Simulation summary

SrCa2NAs (P4/mmm), on the lattice of SrCa2NSb / DFT-r2SCAN / calculated lowest direct band-gap energy E_dir: 0.691 eV
UPdSi (Pnma) / DFT-r2SCAN / DOS(EF) (with SOC): 0.90 per eV per atom
MgSb4Te7 (P-3m1) / HSE06 + SOC / intrinsic a-axis thermopower at 300 K: -55 uV/K / intrinsic a-axis thermopower at 600 K: -73 uV/K / intrinsic a-axis thermopower at 900 K: -57 uV/K
ScNi2P2 (P-3m1) / DFT-r2SCAN / atomic volume: 14.3 A^3/atom
Ag2Cr2SbS6 (C2/m), at 300 K / DFT-r2SCAN / phonon thermal conductivity along the a axis: 5.4 W m-1 K-1 / κL,b: 4.9 W m-1 K-1 / c-axis lattice thermal conductivity: 5.4 W m-1 K-1
BaZn(SeO4)2 (R-3) / DFT-r2SCAN / clamped-ion dielectric permittivity ε(∞): 3.15 / phonon contribution to the static permittivity: 6.20 / refractive index (RI): 1.78 / optical birefringence: 0.050 / electronic zero-frequency reflectivity R(0): 0.078 / high-frequency polarizability α∞: 16.5 Å³ per formula unit
CaB3O4(OH)3·H2O (P21) / DFT-r2SCAN / atomic volume: 8.2 A^3/atom [experiment: volume 8.30 Å³/atom (diffraction)]
Ca7Ge3N2 (C2/m) / DFT-r2SCAN / shear modulus: 34 GPa / Young's modulus E: 85 GPa
RbRa2IO6 (R-3) / DFT-r2SCAN / first-neighbor distance r(I–O): 1.89 angstrom / first-neighbor distance r(Rb–O): 2.66 angstrom / first-neighbor distance r(Ra–O): 2.83 angstrom
MgTlO6Cl (P312) / DFT-r2SCAN / density of states within about 0.2 eV of the Fermi energy: 0.439 states/eV per atom
silver aluminum oxide (Pna21), Mn dopant on an Al site, in equilibrium with the phases into which the crystal would decompose / r2SCAN with HSE06 band edges (remark: further charges may be stable) / ΔHf (EF = E_VBM + Eg/2): 1.67 eV
In2B3P2Sb3 (Imm2) / DFT-PBEsol / calculated band-gap energy: 0.00 eV
V2GeC MAX phase / PET-OMat-S (machine-learned potential) / lowest optical-branch frequency at the BZ center (negative for an imaginary mode): 113.1 cm-1
Zn2In2S5 (R3m), Ag dopant on a Zn site (site 1 of 2), 1 in 8 / DFT (LDA) (remark: doubtful: it includes the strain energy of another functional's geometry) / ΔE_sub: 1.48 eV
RbPTe3 (Immm) / DFT-PBEsol / atomic volume: 32.2 A^3/atom
Ca2FeNi3As4 (P-4m2) / DFT-r2SCAN / Drude plasma frequency: 2.66 eV / square root of the mean-square Fermi velocity: 3.02 ×10⁵ m/s / electrical resistivity times electron MFP: 24.5 ×10⁻¹⁶ Ω m² / smallest principal plasma frequency: 1.40 eV / maximum plasma frequency: 3.11 eV / ρλ product along the best axis: 19.8 ×10⁻¹⁶ Ω m²